Calculated properties

## BaO (P63/m)
PET-MAD-S 1.6 (machine-learned potential) results
direction-averaged lattice contribution to the thermal conductivity at 300 K: 2.251 W/m-K
κ<sub>lat</sub> ⊥ c at 300 K: 1.404 W/m-K
κ<sub>L</sub> along the c axis at 300 K: 3.946 W/m-K
average lattice thermal conductivity of the isotopically pure crystal at 300 K: 2.255 W/m-K
measured: BaO (Fm-3m): thermal conductivity = 2.3 W/(m K) (300 K), thermal conductivity = 3 W/(m K) (ceramic, 298 K)